First-principles data

AuSbS2 (space group P-1), antimony-121 Mössbauer spectra | r²SCAN+rVV10 | isomer shift against InSb (Sb) -4.73 mm/s | quadrupole coupling (Sb) 9.41 mm/s | field gradient Vzz (Sb) -21.5 ×10²¹ V/m² | field gradient's asymmetry (Sb) 0.51
Ho5S7 (space group C2/m) | DFT (r2SCAN) | width of hyperbolic range 0.60 eV | mean interband ε2 from 800 to 2500 nm 3.3
Fe3Co3Ga2 (space group Amm2) | DFT (r2SCAN) | bulk modulus 166 GPa
YZnAsO (space group P4/nmm), antisite O on the As sublattice, under the most favorable growth conditions for the defect | r²SCAN with HSE06 band edges | formation energy with Fermi level at valence band top (charge +1) 1.84 eV | formation energy with Fermi level at valence band top (charge 0) 2.99 eV | formation energy with Fermi level at valence band top (charge -1) 3.17 eV
MgBe2Te3 (space group Cc) | r²SCAN+rVV10 | mean Bader charge (Mg) 1.59 e | mean Bader charge (Be) 1.55 e | mean Bader charge (Te) -1.57 e
ordered MgS0.5Se0.5 (space group R-3m), +0.5% isotropic strain within the (0001) plane | RS-DDH | calculated band gap 3.12 eV
Y2Zn2Te (space group R-3m) | DFT (r2SCAN) | energy of formation -0.90 eV/atom
ZrV3C4 (space group R-3m), (11-20) surface plane, 7.5 Å slab | r²SCAN+SOC (remark: doubtful: it includes the strain energy of another functional's geometry) | surface energy 2.91 J/m2
Mg2HgTe3 (space group Cc), antisite Te on the Hg sublattice | hybrid DFT (HSE06) (remark: further charges may be stable) | transition level above valence band (+2/+1) 0.34 eV | transition level below conduction band (+2/+1) 1.73 eV | transition level above valence band (+1/0) 0.59 eV | transition level below conduction band (+1/0) 1.49 eV | transition level above valence band (0/-2) 1.58 eV | transition level below conduction band (0/-2) 0.49 eV
PtPd3Se8 (space group C2/m), neutral Pd vacancy (site 2 of 2), 36-atom cell | DFT (LDA) | density of states within about 0.4 eV of the Fermi level 0.374 states/eV per atom
C6H11N3 (space group C2/c) | r²SCAN+rVV10 | electron mass (along c) 2.7 m_e | electron mass (along b) 5.8 m_e | electron mass (normal to the bc plane) 20 m_e
Hg2PO3F (space group Ibam) | hybrid DFT (HSE06) | calculated band gap 2.69 eV
TiMnAl2 (space group P4/mmm), (110) surface, 3.9 Å film | hybrid DFT (HSE06) | calculated band gap 0.00 eV
Sc3FePd2 (space group P4/mmm) | DFT (r2SCAN) | magnetisation 0.14 T | spin polarisation at Fermi level -28 %
La3Bi2Te (space group Immm) | r²SCAN+rVV10 | resistivity times mean free path along worst axis 32.3 ×10⁻¹⁶ Ω m²
TbPo (space group Fm-3m) | r²SCAN+rVV10 | volume 31.2 Å³/atom; vs measured: volume = 30.58 Å³/atom (diffraction)
largely disordered CdZn–HfO2 interface, with 7 interfacial O atoms per nm² | r²SCAN with HSE06 band edges (remark: a learned potential made the glass; doubtful) | hole barrier 3.098 eV
Cm(SO4)F (space group Pnma) | DFT (r2SCAN) | sizes of spin moments (with spin-orbit coupling, Cm) 6.20 μB
La4Co3O10 (space group Fmm2) | r²SCAN+U | electrons per atom (filled shells, O 2p) 4.9 | band centre from the Fermi level (filled shells, O 2p) -3.62 eV
NaMo3O8 (space group C2/m) | r²SCAN+U shifted to the HSE06 gap | calculated onset above band gap 0.29 eV | onset of direct absorption at 10 per μm 2.72 eV | direct absorption at 589 nm 0.00 per μm | efficiency of an ideal solar cell 0.5 μm thick by direct absorption 9.9 %
Cu4AuSb (space group F-43m) | DFT (r2SCAN) | shear modulus 39.9 GPa | Young's modulus 109 GPa | Poisson ratio 0.36 | density 11 g/cm³ | hydrostatic bulk modulus 131 GPa | universal anisotropy index 0.21
Tl3AgMg2F9 (space group C2/m) | hybrid DFT (HSE06) | sizes of the largest moments within atomic spheres (Ag) 0.64 μB | sizes of the largest moments within atomic spheres (F) 0.10 μB
Co2ThPaO8 (space group I-4m2) | r²SCAN+U | energy above hull 156 meV/atom | density 7.05 g/cm³ | formation energy with spin-orbit coupling -2.590 eV/atom
Y3Sc4 (space group C2/m) | DFT (r2SCAN) | plasma frequency 2.04 eV | rms Fermi velocity 2.13 ×10⁵ m/s | resistivity times mean free path 27.0 ×10⁻¹⁶ Ω m² | lowest plasma frequency 1.75 eV | highest plasma frequency 2.38 eV | resistivity times mean free path along best axis 20.1 ×10⁻¹⁶ Ω m²
Tl2LiAgThO4 (space group Cm) | hybrid DFT (HSE06) | energy of formation -1.75 eV/atom
YScCTe (space group P63mc), (11-20) surface plane, 3.7 Å slab | DFT (PBEsol) | surface energy 0.80 J/m2
Cr3Ti3Nb2O16 (space group P1) | r²SCAN+U | Curie temperature 16 K | mean field temperature 196 K | Curie Weiss temperature 108 K | magnon bandwidth 88 meV
Bi4(P2Se6)3 (space group P-1), O on Se's site, site 2i at 0.17 0.78 0.3, in the growth that favours it most | r²SCAN+rVV10 with HSE06 band edges | formation energy with Fermi level at valence band top (charge +1) 0.40 eV | formation energy with Fermi level at valence band top (charge 0) 0.49 eV | formation energy with Fermi level at valence band top (charge -2) 4.97 eV
amorphous Sb42Se35Te23 | r²SCAN+rVV10 (remark: a learned potential made the glass) | electronic dielectric constant 14.8 | static dielectric constant 38.2
Mg2PbS3 (space group P-3m1), +2% biaxial strain in the (0001) plane | DFT (r2SCAN) (remark: without LO-TO splitting) | top optical phonon 339 cm-1
YPdCu2Ga4 (space group R-3m) | DFT (r2SCAN) | field gradient Vzz (Y) -0.81 ×10²¹ V/m² | field gradient's asymmetry (Y) 0.00 | field gradient Vzz (Pd) -3.71 ×10²¹ V/m² | field gradient's asymmetry (Pd) 0.00 | quadrupole coupling size (Pd) 59.2 MHz | highest NQR line (Pd) 17.8 MHz
TmMnGe (space group P-62m) | DFT (r2SCAN) | shear modulus 55.1 GPa | Young's modulus 136 GPa | Poisson ratio 0.24 | density 8.60 g/cm³ | hydrostatic bulk modulus 85.4 GPa | universal anisotropy index 0.54